DFT results

CsI in Fm-3m, No. 225 was studied in DFT (PBEsol), where its Poisson's ratio (Hill average) equals 0.307, its longitudinal speed of sound in a polycrystal equals 2.035 km/s, its transverse speed of sound in a polycrystal equals 1.074 km/s and its elastic Debye temperature equals 93.48 K. When CsI (CsCl structure, Pm-3m) is measured, the longitudinal speed of sound is 2.212 km/s (polycrystal, derived from elastic constants and density, VRH average) and the transverse speed of sound is 1.267 km/s (polycrystal, derived from elastic constants and density, VRH average). When CsI (Pm-3m) is measured, the Debye temperature is 124 K (single crystal, calorimetric, specific heat at 1.7-20 K). When CsI (cubic, Pm-3m) is measured, the Poisson's ratio is 0.27 (293 K, polycrystalline average calculated from single-crystal elastic data).
V2Cu in Fmmm, No. 69 was studied in DFT (PBEsol), where its Poisson's ratio (Hill average) equals 0.358, its longitudinal speed of sound in a polycrystal equals 5.968 km/s, its transverse speed of sound in a polycrystal equals 2.809 km/s and its elastic Debye temperature equals 407.1 K.
Within DFT-LDA, In3Se4 in P-43m, No. 215 is found to have a Poisson's ratio (Hill average) of 0.399.
Within DFT (r2SCAN), Be4OsGe in F-43m, No. 216 is found to have a Poisson's ratio (Hill average) of 0.316, a longitudinal speed of sound in a polycrystal of 5.844 km/s, a transverse speed of sound in a polycrystal of 3.030 km/s and an elastic Debye temperature of 475.5 K.
ordered Mg0.5Zn0.5KF3 in Fm-3m, No. 225 was studied in DFT (PBEsol), where its Poisson's ratio (Hill average) equals 0.273, its longitudinal speed of sound in a polycrystal equals 6.001 km/s, its transverse speed of sound in a polycrystal equals 3.353 km/s and its elastic Debye temperature equals 472.6 K.